DFT results

FeIn2GaO6 in P-6m2 / r2SCAN+U / D_calc: 6.42 g cm⁻³ / decomposition energy (negative if stable): 6 meV/atom
I2Lu4O5 in #166 / r²SCAN / theoretical electronic band gap: 2.39 eV
ordered Hg0.5Zn0.5Te in #122 / HSE / theoretical smallest direct gap: 1.05 eV
In3Te2Se in C2/m / r²SCAN / D_calc: 5.59 g cm⁻³ / decomposition energy (negative if stable): 50 meV/atom / atomisation energy per atom: 2.87 eV/atom
strontium aluminum tantalate (Sr2AlTaO6) in #123, under +2.4% shear between [001] and [100] / GGA-PBE / ΔE vs. the undeformed cell: 2.436 meV/atom / shear stress τ: 2.621 GPa
Ac2BrInSe4 in #55 / r2SCAN+rVV10 / D_calc: 7.34 g cm⁻³ / decomposition energy (negative if stable): 7 meV/atom / atomisation energy per atom: 4.68 eV/atom
MgZrAl2 in P4/mmm / r²SCAN / D_calc: 3.84 g cm⁻³ / decomposition energy (negative if stable): 53 meV/atom / atomisation energy per atom: 4.05 eV/atom / density of states at the Fermi level: 0.27 per eV per atom
potassium perchlorate (KClO4) in #15 / r²SCAN / volume per atom: 14.7 A^3/atom; vs lab value: KClO4 (Pnma): volume 14.80 Å³/atom (120 K, diffraction)
MgNiMn2O6 in R3 / GGA-PBE / net magnetization: 0.40 μ_B/atom
GaLiP2S6 in #149 / r2SCAN+rVV10 / theoretical smallest direct gap: 2.12 eV
Al2As3B in #156 / GGA-PBEsol / single-crystal elastic constant C33: 193.0 GPa / single-crystal elastic constant C44: 40.06 GPa / Poisson's ratio from the Hill-averaged bulk and shear moduli: 0.260 / H_V (empirical estimate): 7.101 GPa / longitudinal acoustic velocity (polycrystalline average): 5.985 km/s / aggregate shear-wave velocity V_S: 3.411 km/s
BiCoO6Sr2 in #2 / r2SCAN+U / net magnetization: 0.00 μ_B/atom
GeSiTi in #43 / PW91 (remark: doubtful: it includes the strain energy of another functional's geometry) / E_f: -0.42 eV/atom
CsF7KV in #59 / r2SCAN+U / relative mass loss Δm/m_0 for the first F2 release step: 5.3 %
wurtzite zinc selenide, external pressure of 0.5 GPa / GGA-PBEsol / min. optical phonon freq. at Γ (imag. as negative): 53.02 cm-1 / average lattice thermal conductivity at 300 K: 16.54 W/m-K / κ_L perpendicular to c at 300 K: 16.21 W/m-K / c-axis component of the lattice thermal conductivity tensor at 300 K: 17.20 W/m-K / average lattice thermal conductivity of the isotopically pure crystal at 300 K: 17.27 W/m-K; vs lab value: ZnSe (F-43m) at ambient pressure: thermal conductivity 18 W/(m K) (300 K, CVD material), thermal conductivity 0.19 W/(cm K) (300 K, lattice part); ZnSe (cubic, F-43m) at ambient pressure: thermal conductivity 18 W/(m K) (single crystal)
Rh2Y in #227 / GGA-PBEsol / cell length a: 7.444 Å / D_calc: 9.493 g cm⁻³ / mean distance to the closest neighbouring atom: 2.783 Å; vs lab value: a = 7.489 Å (C15 (MgCu2 type))